DFT (r2SCAN) predicts that AgAl2Au2Sc [P-3m1] (remark: metallic, and in good metals electrons carry most of the heat) has a bulk modulus divided by modulus of rigidity of 2.57, a compressional wave velocity of 4.26 km/s, a transverse acoustic velocity of 2.15 km/s, an average sound velocity of 2.42 km/s, a TD of 278 K and a minimal lattice thermal conductivity (k_min) of 0.71 W/mK.
DFT (r2SCAN) gives PuH2CP2O6 [C2/m] a bulk modulus divided by modulus of rigidity of 1.52, a compressional wave velocity of 4.32 km/s, a transverse acoustic velocity of 2.56 km/s, an average sound velocity of 2.83 km/s, a TD of 371 K and a minimal lattice thermal conductivity (k_min) of 1.0 W/mK.
DFT (r2SCAN) predicts that EuO6Ta2 [P4/mmm] has a bulk modulus divided by modulus of rigidity of 2.27, a compressional wave velocity of 6.50 km/s, a transverse acoustic velocity of 3.42 km/s, an average sound velocity of 3.83 km/s, a TD of 477 K and a minimal lattice thermal conductivity (k_min) of 1.3 W/mK.
DFT (r2SCAN) gives LaS4Y3 [Pm-3m] (remark: metallic, and in good metals electrons carry most of the heat) a bulk modulus divided by modulus of rigidity of 2.11, a compressional wave velocity of 5.58 km/s, a transverse acoustic velocity of 3.01 km/s, an average sound velocity of 3.35 km/s, a TD of 355 K and a minimal lattice thermal conductivity (k_min) of 0.81 W/mK.
DFT (r2SCAN) gives BPd3 [Imm2] (remark: metallic, and in good metals electrons carry most of the heat) a bulk modulus divided by modulus of rigidity of 4.05, a compressional wave velocity of 4.67 km/s, a transverse acoustic velocity of 2.01 km/s, an average sound velocity of 2.28 km/s, a TD of 287 K and a minimal lattice thermal conductivity (k_min) of 0.87 W/mK.
DFT (r2SCAN) gives Ca5Ga2N4 [Cmce] (remark: metallic, and in good metals electrons carry most of the heat) a bulk modulus divided by modulus of rigidity of 1.45, a compressional wave velocity of 6.47 km/s, a transverse acoustic velocity of 3.88 km/s, an average sound velocity of 4.29 km/s, a TD of 492 K and a minimal lattice thermal conductivity (k_min) of 1.2 W/mK.
DFT (r2SCAN) gives Mn2P2Sr [I4/mmm] a bulk modulus divided by modulus of rigidity of 1.91, a compressional wave velocity of 4.65 km/s, a transverse acoustic velocity of 2.59 km/s, an average sound velocity of 2.88 km/s, a TD of 317 K and a minimal lattice thermal conductivity (k_min) of 0.75 W/mK. When Mn2P2Sr (trigonal CaAl2Si2-type, P-3m1) is measured, the Debye temperature is 329 K (single crystal, calorimetric, heat capacity).
r2SCAN+rVV10 gives RbInS2 [I4/mcm] a bulk modulus divided by modulus of rigidity of 1.67, a compressional wave velocity of 3.57 km/s, a transverse acoustic velocity of 2.06 km/s, an average sound velocity of 2.29 km/s, a TD of 228 K and a minimal lattice thermal conductivity (k_min) of 0.48 W/mK.
r2SCAN+rVV10 gives Ag2Se3Sn [Cmc2_1] a bulk modulus divided by modulus of rigidity of 4.74, a compressional wave velocity of 3.30 km/s, a transverse acoustic velocity of 1.34 km/s, an average sound velocity of 1.52 km/s, a TD of 150 K and a minimal lattice thermal conductivity (k_min) of 0.37 W/mK.
DFT (r2SCAN) gives B4CoMn3 [Pm] (remark: metallic, and in good metals electrons carry most of the heat) a bulk modulus divided by modulus of rigidity of 1.48, a compressional wave velocity of 8.54 km/s, a transverse acoustic velocity of 5.09 km/s, an average sound velocity of 5.63 km/s, a TD of 833 K and a minimal lattice thermal conductivity (k_min) of 2.6 W/mK.
r2SCAN+rVV10 predicts that Ba4GeP4 [P-43n] has a bulk modulus divided by modulus of rigidity of 1.93, a compressional wave velocity of 4.14 km/s, a transverse acoustic velocity of 2.29 km/s, an average sound velocity of 2.56 km/s, a TD of 242 K and a minimal lattice thermal conductivity (k_min) of 0.49 W/mK.
DFT (r2SCAN) gives AgGa4La2Pd3 [P-4m2] (remark: metallic, and in good metals electrons carry most of the heat) a bulk modulus divided by modulus of rigidity of 5.43, a compressional wave velocity of 3.94 km/s, a transverse acoustic velocity of 1.51 km/s, an average sound velocity of 1.72 km/s, a TD of 188 K and a minimal lattice thermal conductivity (k_min) of 0.53 W/mK.
DFT (r2SCAN) predicts that Zr6AgAs2 [P-62m] (remark: metallic, and in good metals electrons carry most of the heat) has a bulk modulus divided by modulus of rigidity of 1.98, a compressional wave velocity of 5.37 km/s, a transverse acoustic velocity of 2.95 km/s, an average sound velocity of 3.29 km/s, a TD of 358 K and a minimal lattice thermal conductivity (k_min) of 0.84 W/mK.
DFT (r2SCAN) predicts that PS3Ti3 [I4_132] has a bulk modulus divided by modulus of rigidity of 1.39, a compressional wave velocity of 6.79 km/s, a transverse acoustic velocity of 4.11 km/s, an average sound velocity of 4.55 km/s, a TD of 525 K and a minimal lattice thermal conductivity (k_min) of 1.3 W/mK.
DFT (r2SCAN) predicts that Co8YZr3 [R3m] (remark: metallic, and in good metals electrons carry most of the heat) has a bulk modulus divided by modulus of rigidity of 2.21, a compressional wave velocity of 5.47 km/s, a transverse acoustic velocity of 2.90 km/s, an average sound velocity of 3.25 km/s, a TD of 398 K and a minimal lattice thermal conductivity (k_min) of 1.1 W/mK.
r2SCAN+rVV10 predicts that 4H-S2Sn has a bulk modulus divided by modulus of rigidity of 1.55, a compressional wave velocity of 3.89 km/s, a transverse acoustic velocity of 2.29 km/s, an average sound velocity of 2.54 km/s, a TD of 266 K and a minimal lattice thermal conductivity (k_min) of 0.58 W/mK.